First-principles data

DFT (r2SCAN) predicts that jamesonite Pb4FeSb6S14 has a bulk modulus of 29 GPa.

DFT (r2SCAN) gives CaNi2In2 in C2/m a bulk modulus of 71 GPa.

DFT (r2SCAN) gives Ta3NbMo8 in Immm a bulk modulus of 250 GPa.

DFT (r2SCAN) gives Mg2TiRh4In in P4/mmm a bulk modulus of 165 GPa.

r²SCAN+rVV10 predicts that C20H34N4O18U2 in P-1 has a bulk modulus of 18 GPa.

rVV10 predicts that HfSe2I2 in C2/m has a bulk modulus of 21 GPa.

SevenNet-l3i5+D3(BJ) (machine-learned potential) predicts that Sr4CaS5 in I4/mmm has a bulk modulus of 55 GPa.

DFT (r2SCAN) predicts that YCoGa5 in P4/mmm has a bulk modulus of 96 GPa.

DFT (PBEsol) gives rock-salt yttrium monosulfide a bulk modulus of 104 GPa. In experiments on it, the bulk modulus is 96.95 GPa (single crystal, from ultrasonic single-crystal elastic constants).

r²SCAN+rVV10 gives AlVO2(OH)2 in C2/m a bulk modulus of 130 GPa.

DFT (r2SCAN) predicts that Ba2EuNbO6 in C2/c has a bulk modulus of 136 GPa.

DFT (PBEsol) gives Au2Ga2SeTe3 in C2 a bulk modulus of 57 GPa.

PET-OMAD-S (machine-learned potential) gives lanthanum vanadate in I4_1/a (initialized in the C2/c phase) a bulk modulus of 122 GPa. Measurements on LaVO4 (P21/c) find a bulk modulus of 106 GPa (equation of state).

DFT (PBEsol) predicts that PbB2HfO6 in R-3 has a bulk modulus of 116 GPa.

DFT (r2SCAN) predicts that RuIr2Ga4 in I4/mmm has a bulk modulus of 197 GPa.

r²SCAN+rVV10 gives Sn2TeS2 in Ama2 a bulk modulus of 28 GPa.

DFT (r2SCAN) predicts that Ti10Al3Sb3 in P-62m has a bulk modulus of 120 GPa.

DFT (r2SCAN) gives La4Al4Ge6Si12O13 in Immm a bulk modulus of 118 GPa.

DFT (r2SCAN) gives NdBi2O4Cl in P4/mmm a bulk modulus of 73 GPa.

r²SCAN+U predicts that Ni2(O3)(SO4) in Pmn2_1 has a bulk modulus of 96 GPa.

HISS gives Zr3MnO in Pm-3m a bulk modulus of 140 GPa.

r²SCAN+rVV10 gives Mg2TeSe in P3m1 a bulk modulus of 43 GPa.

DFT (r2SCAN) gives Sr4Hf3SnO12 in P-1 a bulk modulus of 167 GPa.

hybrid DFT (HSE06) gives NbRh2Cu in P4/mmm a bulk modulus of 241 GPa.